Ti2Ag (space group I4/mmm, No. 139), in the Ti2Cd lattice by DFT (PBEsol) => DOS within ~0.2 eV of E_F 1.002 states/eV per atom, average electron speed at the Fermi level 2.785 10⁵ m/s
AlB2-type scandium diboride by DFT (PBE) => DOS within ~0.2 eV of E_F 0.311 states/eV per atom, average electron speed at the Fermi level 5.972 10⁵ m/s, direction-averaged Drude plasma frequency 5.553 eV, unscreened plasma energy in the basal plane 5.675 eV, intraband plasma energy for polarisation parallel to the c axis 5.299 eV, direction-averaged resistivity scaling figure of merit (ρ_0λ) 9.982 10⁻¹⁶ Ω m²
hcp elemental magnesium by DFT (PBEsol) => DOS within ~0.2 eV of E_F 0.411 states/eV per atom, average electron speed at the Fermi level 9.907 10⁵ m/s, G_H 20.16 GPa, Hill-averaged Young's modulus 51.43 GPa, elastic stiffness coefficient c11 63.90 GPa, elastic stiffness coefficient c12 27.14 GPa; vs experiment: shear modulus 16.5 GPa (298 K), Young's modulus 45 GPa (soft), C11 58.5 GPa (hcp, single crystal, 298 K), C12 24.9 GPa (single crystal)
Ir (iridium) by DFT (PBEsol) => DOS within ~0.2 eV of E_F 0.909 states/eV per atom, average electron speed at the Fermi level 7.951 10⁵ m/s, G_H 242.3 GPa, Hill-averaged Young's modulus 601.5 GPa, elastic stiffness coefficient c11 643.3 GPa, elastic stiffness coefficient c12 258.6 GPa; vs experiment: shear modulus 210 GPa (fcc), Young's modulus 517 GPa (fcc, 293 K, static), C11 580 GPa (single crystal, 300 K), C12 242 GPa (single crystal, 300 K)